Calculated properties

At the r2SCAN level, MgV₃O₉ (C2/c) shows a formation energy of -2.39 eV per atom.
According to HSE06, galaxite (MnAl₂O₄) (temperature: 300) (remark: without scattering by spins) has a phonon thermal conductivity in the direction of highest conductivity at 300 K from HSE06 Boltzmann transport calculations of 19.00 W m⁻¹ K⁻¹, a Tr(κL)/3 of the isotope-pure crystal at 300 K from the phonon Boltzmann equation with HSE06 of 19.01 W m⁻¹ K⁻¹, a κL along a at 300 K (HSE06, BTE) of 19.00 W m⁻¹ K⁻¹, a b-axis lattice thermal conductivity at 300 K (HSE06, phonon BTE) of 19.00 W m⁻¹ K⁻¹ and a κL along c at 300 K (HSE06, phonon BTE) of 19.00 W m⁻¹ K⁻¹.
At the r2SCAN level, 6H-perovskite Ba₃GdRu₂O₉ shows a C11 of 206 GPa, a C12 of 79.7 GPa, a C13 of 89.7 GPa, a C33 of 207 GPa and a C44 of 38.0 GPa.
According to r2SCAN+rVV10, SnGe2Se3 (P21/m) has a 4p-projected electron count per Se site in the occupied bands of 4.4 and a mean energy of the filled selenium 4p states measured from the valence band edge of -3.31 eV.
At the r2SCAN+rVV10 level, NdPaSe₄ (C2/m) shows a hole effective mass perpendicular to the ab plane of 0.39 mₑ, an effective hole mass parallel to b of 0.56 mₑ and a mh* along a of 1.5 mₑ.
At the PBEsol level, Cd₄SSe₂Te (Cmmm) shows a B0 of 69 GPa.
At the r2SCAN level, Hf4NiSi (P4/mcc) shows a magnetisation μ0M of 0.045 T and a spin polarization ratio at the Fermi level of -9 %.
At the r2SCAN level, Sr₃Au₄Ga₂ (C2/m) shows an ε″ (interband, 0.5 eV) of 70, an ε″ (interband, 0.75 eV) of 59, an ε″ (interband, 1 eV) of 37, an ε″ (interband, 1.25 eV) of 22, an ε″ (interband, 1.5 eV) of 18 and an ε″ (interband, 2 eV) of 13.
At the GW (G0W0 from PBEsol) level, MgPb2Zn2S5 (R3m) shows a theoretical minimum direct band gap of 1.758 eV.
At the HSEsol level, Sr₂LuFeO₆ (Fm-3m) (remark: not the ground state) shows a cell volume per atom of 12.2 A^3/atom.
At the r2SCAN level, TaO2 (I41/a) (at 600 K) shows a frequency ω at which the normalized cumulative κL of 100 nm grains reaches 50% of 79 cm⁻¹ and a frequency ω at which the normalized cumulative κL of 100 nm grains reaches 90% of 262 cm⁻¹.
At the r2SCAN+rVV10 level, C₀.₄₉H₀.₄B₀.₁₁ glass (1.410 g/cc) (remark: a learned potential made the glass) shows a pressure P of 0.4 GPa.
According to PBEsol, MgZr₃P (Pm-3m) has a formation energy of -0.36 eV per atom.
At the r2SCAN+rVV10 with dielectric-dependent hybrid r2SCAN band edges level, the InGaP₂(112) [P-4m2] [zincblende (110)]/CuInS₂(110) [I-42d] heterojunction, coincidence cell 2 (remark: not checked against measurements) shows a band offset VBM(film) − VBM(substrate) of 0.02 eV and a band offset CBM(film) − CBM(substrate) of 0.76 eV.
At the r2SCAN+rVV10 level, AgCu₂PO₄ (P-1) shows a maximum atomic magnetic moment μ_max of 0.71 Bohr magnetons, a magnetisation μ0M of 0.00 T, a magnitude of the spin polarisation P at the Fermi energy of 0.00 % and a lowest energy among non-FM spin configurations, referenced to FM of -10 meV per magnetic atom.
At the HSE06 level, La₄NiPdN₄ (Cmmm) (+3.6% isotropic strain within the (001) plane) (remark: doubtful: the average over energy may be far from the value at the Fermi level itself, and can even change the other way) shows an electronic density of states near the Fermi level (within about 0.2 eV) of 0.044 states/eV per atom.
According to r2SCAN, the (10-11) surface plane of YRh₂Si (P6₃/mmc) has a surface energy σ of 1.96 J m⁻².
At the r2SCAN level, NaPb₃ (Pm-3m) shows a modulus of elasticity in shear of 8.7 GPa, a Young's modulus (Y) of 24.1 GPa, a Poisson ratio of 0.39, a volumetric mass density of 9.13 g/cc, a B of 37.2 GPa and a universal elastic anisotropy index of 1.0.
According to r2SCAN+U+rVV10, Cs₃AgMn₂Br₉ (P-3m1) has a local magnetic moment on Ag of -0.15 Bohr magnetons and a local magnetic moment on Mn of 4.41 Bohr magnetons.
According to HSE06, sulfohalite (Na₆(SO₄)₂ClF) has a theoretical energy gap of 6.72 eV.
At the r2SCAN level, Ti₃V₂Ge₃ (P6₃/mcm) shows a slope of ln(magnetic moment) vs. ln(volume) of 3.31 and a B of 144 GPa.
At the HSE06 level, a manganese-for-yttrium substitution in Y$_{2}$Se$_{3}$ (yttrium selenide) (Fddd) (site 16g at 0.12 0.12 0.04) shows a (0/1+) level relative to the valence band maximum of 0.20 eV, a (0/1+) level's depth below the conduction band minimum of 1.87 eV, a (1−/0) level relative to the valence band maximum of 0.67 eV and a (1−/0) level's depth below the conduction band minimum of 1.41 eV.
At the r2SCAN level, Mg₆RhPt₂ (P-3m1) shows a principal EFG component Vzz at the Rh site of 2.07 ×10²¹ V/m² and an electric field gradient asymmetry η at the rhodium nucleus of 0.00.
At the r2SCAN+U level, TlSrUBr6 (P-31c) shows a U-site μ_spin magnitude (incl. SOC) of 2.68 Bohr magnetons and a total spin magnetic moment with spin-orbit coupling of 2.90 μB per formula unit.
At the r2SCAN level, Ti₄AuInN₂ (P-6m2) shows a superconducting gap Δ of 0.041 meV, a London penetration length of 71 nm, a superconducting coherence length of 1200 nm, an electronic specific heat coefficient γ including electron-phonon enhancement of 14 mJ/(K² mol of formula units), a Fermi-level density of states g(EF) summed over spin of 0.53 per eV per atom and an ωp of 3.3 eV.
At the r2SCAN level, Y3Ir2Zn9 (Immm) shows an ε″ (interband, 3 eV) of 10 and an ε″ (interband, 5 eV) of 6.7.
According to SevenNet-0 (machine-learned potential), Sr₅Cu (P4/mmm) has a B0 of 14 GPa.
At the r2SCAN level, Cs₃PbF₆ (P2₁/c) shows a principal EFG component Vzz at the Pb site of 2.40 ×10²¹ V/m² and an electric field gradient asymmetry η at the lead nucleus of 0.32.
According to r2SCAN, TiZn₅ (P2/m) has an a-axis lattice constant of 3.911 Å, a unit-cell parameter b of 3.987 Å, a c lattice constant of 5.888 Å, a volumetric mass density of 7.183 g/cc, a nearest-neighbor distance averaged over all atoms of 2.634 Å and a mean bond length at the Ti site for 12-fold coordination of 2.748 Å.
At the r2SCAN+rVV10 level, the 119Sn Mössbauer resonance in RbK₂Sn₂Cl₇ (Imm2) shows an isomer shift (IS) at the Sn site relative to CaSnO₃ or SnO₂ of 3.82 mm/s, a quadrupole splitting (QS) at the Sn site of 1.07 mm/s, a principal EFG component Vzz at the Sn site of -12.7 ×10²¹ V/m² and an electric field gradient asymmetry η at the tin nucleus of 0.34.
At the vdW-DF3-opt2 level, δ3-MoN shows a B0 of 352 GPa. In the lab, MoN (P63mc) shows a bulk modulus of 345 GPa (powder, synchrotron X-ray diffraction in a diamond anvil cell).
According to r2SCAN, Sc3MgGa2 (P-3m1) has a spectral reflectance R(λ) at 450 nm of 56 %, a spectral reflectance R(λ) at 550 nm of 56 %, a spectral reflectance R(λ) at 633 nm of 57 % and a spectral reflectance R(λ) at 650 nm of 57 %.